First-principles data

| Crystal | Symmetry | Case | Method | Remark | Result | experimental value |
|---|---|---|---|---|---|---|
| V6O7 | R-3 | - | r2SCAN | - | energy of formation -2.42 eV/atom | - |
| CuAuS | Cmcm | neutral Cu vacancy, Cu-rich | r2SCAN | - | defect formation energy 0.36 eV | - |
| YOsH5 | Cmcm | - | r2SCAN | - | elastic constant (C11) 193 GPa; elastic constant (C12) 57.1 GPa; elastic constant (C13) 46.2 GPa; elastic constant (C22) 153 GPa; elastic constant (C23) 30.8 GPa; elastic constant (C33) 232 GPa | - |
| rock-salt praseodymium arsenide | - | - | r2SCAN | - | energy of formation -1.78 eV/atom | formation enthalpy -73.4 kcal/mol (NaCl structure) |
| copper disulfide | No. 166 | - | r2SCAN | - | daylight through a 10 nm film 81 %; width of hyperbolic range 0.11 eV; mean interband ε2 from 800 to 2500 nm 9.2 | - |
| Ni₂RhTe₄ | No. 2 | - | r2SCAN | - | calculated band gap 0.00 eV | - |
| MnAl (001)/CaS (100), lattice match 2 | - | - | r²SCAN+rVV10 | - | shortest distance across 2.56 Å; interface dipole 1.38 eV | - |
| Y₆Mg₂C | No. 12 | - | r2SCAN | - | electrons outside the atoms per formula unit 0.66 | - |
| zinc thiogallate | No. 111 | sulfur-site nitrogen (N_{S}) | HSE06 | - | transition level above valence band (0/-1) 1.34 eV; transition level below conduction band (0/-1) 1.84 eV | - |
| Li2AuSn | F-43m | (110) surface | r2SCAN | - | work function 4.11 eV | - |
| ilmenite-type NaMgCl₃ | - | evaluated at temperature T = 300 K | r2SCAN | - | median free path (heat carriers) 12 nm; median speed (heat carriers) 2.3 km/s; median lifetime (heat carriers) 4.2 ps | - |
| PtAgCu₂ | No. 139 | (100) slab, 8.0 Å slab | HSE03 | - | work function 4.70 eV | - |
| YInVCl₆ | No. 163 | - | r²SCAN+U+rVV10 | - | hole mass (in the ab plane) 11 m_e; hole mass (along c) 38 m_e | - |
| Y8SiAs4S3 | R-3m | - | r2SCAN | - | elastic constant (C11) 158 GPa; elastic constant (C12) 40.8 GPa; elastic constant (C13) 53.8 GPa; elastic constant (C33) 143 GPa; elastic constant (C44) 71.0 GPa; elastic constant (C14) -18.1 GPa | - |
| VCl3 | R-3 | sheet, 1 layer | r2SCAN | - | calculated band gap 0.55 eV | VCl3 (R-3): band gap 2.08 eV (film, 1 layer, 4.3 K, scanning tunnelling spectroscopy) |
| MgTi₂O₄ | No. 4 | - | r²SCAN+U shifted to the HSE06 gap | - | calculated onset above band gap 0.20 eV; onset of direct absorption at 10 per μm 2.89 eV; direct absorption at 589 nm 0.00 per μm; efficiency of an ideal solar cell 0.5 μm thick by direct absorption 14.8 % | - |
| Zr6N5 | P4/mmm | - | PBEsol with the coupling to phonons | - | Sommerfeld coefficient γ 30.35 mJ/(mol K²) | - |
| Ga₂STe₂ | No. 44 | - | HSE06 | - | volume 29.4 Å³/atom | - |
| monocalcium aluminate | No. 11 | - | harmonic phonons in HSE06 (as a correction to r²SCAN's) | - | mean phonon frequency by HSE06 444.2 cm⁻¹; zero-point energy by HSE06 82.6 meV per atom; lowest phonon among the waves that double the cell (negative if imaginary) by HSE06 74 cm⁻¹; highest phonon by HSE06 849 cm⁻¹ | - |
| Pd₄AuSe₈ | No. 216 | - | r2SCAN | - | mean Bader basin volume (Au) 27.2 Å³; mean Bader basin volume (Pd) 15.8 Å³; mean Bader basin volume (Se) 25.8 Å³ | - |
| Cu5Ge | R32 | +0.8% biaxial strain in the (0001) plane | HSE06 | - | lowest optical phonon at the zone centre (negative if imaginary) 97.82 cm⁻¹ | - |
| BaAlH₄I | No. 12 | - | r2SCAN | - | field gradient Vzz (Ba) -1.55 ×10²¹ V/m²; field gradient's asymmetry (Ba) 0.12; quadrupole coupling size (Ba) 8.83 MHz; highest NQR line (Ba) 4.42 MHz; field gradient Vzz (Al) 1.68 ×10²¹ V/m²; field gradient's asymmetry (Al) 0.26 | - |
| CaHfTi2O7 | P-1 | O vacancy, site 2i at 0.07 0.22 0.79 | r²SCAN with HSE06 band edges | further charges may be stable | zero phonon line (hole capture at charge +1) 3.72 eV; relaxation energy (hole capture at charge +1) 0.47 eV; mean phonon energy (hole capture at charge +1) 78 meV; lower bound on the Huang Rhys factor (hole capture at charge +1) 6.0; classical barrier to nonradiative capture (hole capture at charge +1) 5.68 eV; emission peak if radiative (hole capture at charge +1) 3.25 eV | - |
| Sc₃CrC₂N₂ | No. 194 | double counting: fixed, bands: r2scan, kelvin: 600 | r²SCAN+DMFT at 600 K with a fixed double counting, paramagnetic | - | paramagnet's gap by DMFT 0.0 eV; mass enhancement by DMFT 1.25; electronic heat capacity coefficient γ by DMFT, per formula unit 7.8 mJ/(mol K²); paramagnet's largest lasting local moment along one axis by DMFT 0.37 μB; largest instantaneous local moment along one axis by DMFT 1.91 μB | - |
| glassy Sb₀.₄₂Se₀.₃₉As₀.₁₉ | - | - | r²SCAN+rVV10 | a learned potential made the glass | density 5.37 g/cm³ | - |
| perovskite potassium copper fluoride | No. 140 | - | PBE0 | - | highest phonon at Γ with LO-TO splitting 547 cm⁻¹ | - |
| Cu₃Ga₂Al | No. 123 | - | PBEsol | - | lowest optical phonon at the zone centre (negative if imaginary) 89.26 cm⁻¹ | - |
| TlAuI₂Cl₂ | No. 15 | - | r²SCAN+rVV10 | - | band centre from the valence band top (filled shells, I 5p) -1.55 eV; electrons per atom (filled shells, Cl 3p) 5.4; band centre from the valence band top (filled shells, Cl 3p) -2.48 eV | - |
| Zn₄MnTe₅ | No. 82 | - | r²SCAN+rVV10 | - | highest phonon frequency 210 cm-1; highest longitudinal phonon frequency at gamma 210 cm-1; mean phonon frequency 128 cm-1; Debye temperature of the mean phonon frequency 246 K; widest phonon gap 24 cm-1; zero point energy 23.8 meV/atom | - |
| Ta₂VFe₃ | No. 166 | ε_biax = +4.5% in the (0001) plane | PBEsol | - | volume 13.5 Å³/atom | - |
| ScNiAs₂ | No. 139 | - | r2SCAN | - | resistivity times mean free path along worst axis 63.9 ×10⁻¹⁶ Ω m² | - |
| CaOs₂O₆ | No. 162 | - | r2SCAN | - | mean Bader basin volume (Ca) 12.4 Å³; mean Bader basin volume (Os) 11.0 Å³; mean Bader basin volume (O) 13.6 Å³ | - |